The measured first ionisation energy of yttrium is 600 kJ/mol. The first ionisation energy of the Lr atom is 479 kJ/mol. The first ionisation energy of the cesium atom is 376 kJ/mol. Niobium's first ionisation energy is 652 kJ/mol. The first ionisation energy of silver is 731 kJ/mol. Tables give the first ionisation energy of sodium as 496 kJ/mol. For tantalum, the first ionisation energy is 728 kJ/mol. What is the first ionisation energy of helium? It is 2372 kJ/mol. For krypton, the first ionisation energy is 1351 kJ/mol. The measured first ionisation energy of promethium is 539 kJ/mol.